Simulation summary

r²SCAN+U gives Ni2CoV2O8 (space group #64) a mean atomic volume of 10.8 Å3/atom. Experimentally, Ni2P (P-62m) has a volume of 11.17 Å³/atom (diffraction). vdW-DF2 gives Ni2P (space group P-62m) a mean atomic volume of 12.3 Å3/atom. Experiment gives unstrained SiC (24-layer polytype, R3m) a volume of 10.37 Å³/atom (diffraction). LDA gives 4H-SiC (space group P63mc) (-1.2% biaxial strain in the (0001) plane) a mean atomic volume of 10.0 Å3/atom. r²SCAN predicts that Cu2CdGeS2Te2 (space group Fmm2) has a mean atomic volume of 24.0 Å3/atom. In experiments on VSe (P63/mmc), the volume is 16.59 Å³/atom (diffraction). r²SCAN predicts that vanadium(II) selenide (space group #63) has a mean atomic volume of 18.5 Å3/atom. r²SCAN gives LiZnAcF6 (space group #149) a mean atomic volume of 13.9 Å3/atom. r²SCAN gives Pt10As3Te17 (space group #2) (without spin polarization) a mean atomic volume of 24.9 Å3/atom. GGA-PBEsol predicts that Ta3NbMo3Pt (space group Pmmm) has a mean atomic volume of 16.3 Å3/atom. GGA-PBEsol gives ZrNbAl (space group #194) a mean atomic volume of 18.3 Å3/atom. r²SCAN predicts that La2MgRh4P3 (space group #115) has a mean atomic volume of 17.4 Å3/atom. r²SCAN gives Eu4B4O11F2 (space group #15) a mean atomic volume of 10.5 Å3/atom. r²SCAN+rVV10 predicts that BaSc2O2 (space group #139) has a mean atomic volume of 24.2 Å3/atom.